Computed values

Within r²SCAN, tetragonal Ge2 Ir2 K1 (I4/mmm, no. 139) is found to have a density of 9.57 g/cm³, a cohesive energy of 4.93 eV/atom and a states at Fermi level of 0.405 per eV per atom.
Within r²SCAN, tetragonal MnFeAs (P4/nmm, no. 129) is found to have a density of 7.01 g/cm³, an energy above competing phases of 7 meV/atom, a cohesive energy of 3.88 eV/atom and a states at Fermi level of 0.04 per eV per atom.
Within r²SCAN, LiSrAs (Pnma) is found to have an electronic permittivity by r2SCAN of 7.71.
Within GGA-PBEsol, tetragonal Ir1 S2 (P4$_{2}$/mnm, no. 136) is found to have a lowest optical phonon at the zone centre (negative if imaginary) of -114.4 cm⁻¹.
Within r²SCAN, NaPdAg (Imma) is found to have a volume of 19.3 Å³ per atom.
CaSeO4 (I41/a) was studied in GGA-PBE, where its static dielectric constant equals 11.4.
Within r²SCAN, a neutral N vacancy defect (VN) (next to 6 Al) in cubic ordered Sc$_{0.25}$Al$_{0.75}$N (Pm-3m, no. 221) (32-atom cell) is found to have a mean outward shift of the defect site's first shell of neighbours of 0.067 Å and a largest shift of a host atom of 0.067 Å.
Within GGA-PBE, CuV2O4 (Fd-3m) is found to have a magnetic moment of 0.00 μB per atom.
Within GGA-PBEsol, cubic Ag1 Li2 Sn1 (F-43m, no. 216) is found to have a density of states within about 0.2 eV of the Fermi level of 0.259 states/eV per atom, a mean Fermi velocity of 10.28 10⁵ m/s, a shear modulus (Hill average) of 27.38 GPa, a Young's modulus (Hill average) of 70.62 GPa, an elastic constant C11 of 69.87 GPa and an elastic constant C12 of 48.99 GPa.
trigonal Ag1 Ir2 Rh1 (P3m1, no. 156) was studied in GGA-PBE, where its formation energy equals 0.15 eV per atom.
cubic Bi1 Pd1 Te1 (P2$_{1}$3, no. 198) was studied in PBEsol with the coupling to phonons, where its Sommerfeld coefficient γ equals 4.76 mJ/(mol K²).
hexagonal Li1 O4 Rb1 W1 (P6$_{3}$, no. 173) was studied in GGA-PBE, where its magnetic moment equals 0.00 μB per atom.
Within PET-MAD-S 1.6+D3(BJ) (machine-learned potential), a 2D slab of monoclinic ordered In$_{0.5}$Ga$_{0.5}$Se$_{0.75}$Te$_{0.25}$ (Pm, no. 6) (2 layers) is found to have a cleavage energy of 0.28 J/m².
cubic K2 S1 (Fm-3m, no. 225) (at 1.5 GPa) was studied in GGA-PBEsol, where its lowest optical phonon at the zone centre (negative if imaginary) equals 139.7 cm⁻¹, its mean lattice thermal conductivity at 300 K equals 5.874 W/(m K) and its mean lattice thermal conductivity at 300 K with a single isotope of each element equals 5.922 W/(m K).
Within r²SCAN0, Na2ZrF6 (P312) is found to have a volume of 14.4 Å³ per atom. Measurements on Na2ZrF6 (P21/c) find a volume of 13.34 Å³/atom (diffraction).
Within GGA-PBEsol, HfZrNb2N4 (P-6m2) (on the lattice of HfTaNb2N4) is found to have a phonon-limited resistivity at 300 K of 21.4 μΩ cm.
In2ZrCl6 (P-31m) was studied in r²SCAN+rVV10, where its electron effective mass equals 5.59 electron masses.
monoclinic Ag3 As1 S3 (C2/c, no. 15) (-3% uniaxial strain along [001]) was studied in mBJ, where its hole mass (harmonic mean over directions) equals 1.685 m_e.
Within r²SCAN, CdBe2Br6 (Pmm2) is found to have an electronic permittivity of 3.41.
Within r²SCAN+U, monoclinic Co2 Cs7 O10 (Cm, no. 8) is found to have a density of 4.57 g/cm³.
trigonal Ag1 Al1 S2 (P3m1, no. 156) was studied in GGA-PBEsol, where its shear modulus (Hill average) equals 35.59 GPa, its Young's modulus (Hill average) equals 94.08 GPa, its elastic constant C11 equals 134.9 GPa, its elastic constant C12 equals 52.38 GPa and its elastic constant C13 equals 58.53 GPa.
Within GGA-PBEsol, a (010)-oriented surface of monoclinic ordered GeS$_{0.5}$Se$_{0.25}$Te$_{0.25}$ (Cm, no. 8) (5.9 Å film) (remark: doubtful) is found to have a computed smallest direct gap of 0.713 eV.
Within DD-RSH-CAM, orthorhombic F2 O5 Si3 (Ama2, no. 40) is found to have a computed band gap of 12.75 eV.
cubic SrF2 (Fm-3m) (+1.5% biaxial strain in the (110) plane, other dimensions held) was studied in vdW-DF-cx, where its computed band gap equals 6.83 eV.
tetragonal Ir1 O2 (P4$_{2}$/mnm, no. 136) was studied in r²SCAN, where its share of sunlight that a flat surface absorbs equals 60 % and its transmittance of daylight through a film 200 nm thick equals 5 %.
Within GGA-PBEsol, cubic Al1 B3 N4 (P-43m, no. 215) (+1.12% shear strain between [110] and [001]) is found to have a bulk modulus of 316 GPa.
Within r²SCAN, rhombohedral F1 N1 Sr2 (R-3m, no. 166) is found to have a magnetic moment of 0.00 μB per atom.
Within r²SCAN+rVV10, Pb2OF2 (P42/nmc) is found to have a volume of 18.6 Å³ per atom. Measurements on it find a volume of 19.02 Å³/atom (diffraction).
Within GGA-PBEsol, NaLaRhH6 (Pmmm) is found to have a formation energy of -0.47 eV per atom.
LiSr2Mg3 (P63/mmc) was studied in GGA-PBE, where its formation energy equals -0.08 eV per atom.
Within r²SCAN, tetragonal Au1 F2 K1 (I4$_{1}$/amd, no. 141) is found to have a formation energy of -1.74 eV per atom.
Within r²SCAN+rVV10, rhombohedral O12 P3 Ti2 Tl1 (R-3c, no. 167) is found to have a formation energy of -2.69 eV per atom.